Simulation summary

Calculations on tetragonal BaSrMnZn2As2O2 (I4mm) ((001) plane strained biaxially by -0.5%) with r2SCAN yield an εzz (z normal to the (001) plane) of 0.461 %.

With EAM (force field), we obtain for rhombohedral Co3Ni2 (R-3m) (remark: without LO-TO splitting) an ω_max(Γ) of 302 1/cm.

Calculations on tetragonal Nb5WMn4 (P4/mmm) with r2SCAN yield an optical reflectivity R at 450 nm of 61 %, an optical reflectivity R at 550 nm of 62 %, an optical reflectivity R at 633 nm of 63 % and an optical reflectivity R at 650 nm of 63 %.

With r²SCAN+U, we obtain for triclinic MnAlO3 (P-1) (at T = 300 K) an a-axis lattice thermal conductivity of 19 W/m-K, a LTC along the b-axis of 18 W/m-K and a lattice thermal conductivity along the c axis of 21 W/m-K.

With r2SCAN, we obtain for orthorhombic YTa2N4 (130) (Cmcm) a vacuum work function of 2.41 eV.

Experimentally, CaRu2P2 (I4/mmm) has a = 4.044, c = 9.834 Å (powder X-ray diffraction). With PBEsol, we obtain for CaRu2P2 (I4/mmm) a lattice parameter along the a axis of 4.030 Å, a cell length c of 9.661 Å, a density ρ of 6.436 g/cm³, an average nearest-neighbour interatomic distance of 2.479 Å and a mean nearest-neighbour (NN) distance of calcium for a coordination number of 16 of 3.133 Å.

Calculations on a Si-on-B substitution (Si_{B}) in zinc-blende BN with HSE06 yield a (+/-) thermodynamic transition level above the valence band edge of 5.73 eV and a (+/-) thermodynamic transition level below the conduction band edge of 0.06 eV.

Calculations on monoclinic Ba6Bi2PN (P2_1/c) with r²SCAN+rVV10 yield a zz component of the N electric-field-gradient tensor in its principal axis system of 0.33 ×10²¹ V/m², a N-site field-gradient asymmetry parameter of 0.45, a magnitude of CQ(N) of 0.161 MHz and a highest zero-field quadrupole resonance frequency of the N nuclei of 0.139 MHz.